First-principles data

Ti3RuZn2 (space group P4/mmm), (110) surface, 10.9 Å film; r2SCAN meta-GGA; surface energy 2.12 J/m2
Ru on CdSe (0001); r²SCAN with HSE06 band edges (remark: this method failed a lab check: a barrier's change between two contacts on one III–V crystal; this method failed a lab check: a barrier's change between two nitrides or other such compounds on Si or Ge); Schottky barrier Φ_n -0.439 eV; Schottky barrier Φ_p 1.85 eV
RhCo8S8 (space group I4/mmm), P substituting for S (5-fold site), 1 in 16; r2SCAN meta-GGA; lattice constant a 6.940 Å; unit-cell parameter c 9.801 Å; mean distance between the dopant and its 5 nearest neighbours 2.221 Å; change in average atomic volume -0.001 %
FrSc(CO3)2 (space group C2/c); r2SCAN meta-GGA; ΔH_f -2.22 eV/atom
PtSi on In2AsP(110); r2SCAN meta-GGA; interface energy 0.695 J/m2
AlTaO4 (space group I41md), temperature: 300; Boltzmann equation in PET-MAD, on a structure that the potential relaxed and DFT didn't; off-diagonal fraction κ_OD/κ_L at 300 K (phonon Boltzmann transport, MLFF) 5.06 %; proportion of heat-carrying phonon scattering due to 4-phonon interactions at 300 K (Peierls-Boltzmann equation, machine-learning force field) 4.5 %; Λ_50 at 300 K (phonon BTE, MLIP) 44.2 nm; κ_L along a at 300 K (MLIP, BTE) 11.00 W/mK; MLIP-BTE κ_l ∥ b at 300 K 11.00 W/mK; lattice thermal conductivity along the c axis at 300 K (BTE, MLIP) 14.53 W/mK [experiment: AlTaO4 (C2/m): thermal conductivity = 3.9 W/(m K) (polycrystal, 94.5% dense, 298 K, laser flash with DSC heat capacity)]
Si0.875Ge0.125/Si on Si(001); HSE06+SOC; CBM of the second layer relative to the first layer -0.032 eV; VBM of the first layer relative to the second layer 0.133 eV; calculated energy gap of the first layer 1.022 eV; calculated energy gap of the second layer 1.123 eV
orthorhombic Ca4GaSi3 (space group Pmm2); r2SCAN meta-GGA; majority-minus-minority spin polarisation of the current 0.00 %; lowest intraband plasma frequency over all polarization directions 0.60 eV; largest principal value of the plasma frequency tensor 3.34 eV; electron mean free path–resistivity product λρ_0 44.4 10⁻¹⁶ Ω m²; minimum ρλ over the transport axes 23.4 10⁻¹⁶ Ω m²; (ρλ)_max (worst axis) 513.2 10⁻¹⁶ Ω m²
SrPdCuSi2 (space group I-4m2); r2SCAN meta-GGA; mean Sr Bader volume 17.1 Å³; mean Pd Bader volume 20.5 Å³; mean Cu Bader volume 15.1 Å³; mean Si Bader volume 18.4 Å³
TaMnFeAl (space group F-43m), (110) surface, ending in TaMnFeAl over TaMnFeAl; r2SCAN meta-GGA; WF 4.56 eV
SrLi2S2 (space group P-3m1); r²SCAN+rVV10; calculated direct band gap 4.207 eV
rhombohedral Al4B6O15 (space group R3), Be substituting for B, on the 9b lattice site at 0.18, 0.04, 0.31; r²SCAN with HSE06 band edges (remark: further charges may be stable); acceptor ionization energy (0/−) 2.47 eV; E_c − ε(0/−) 5.29 eV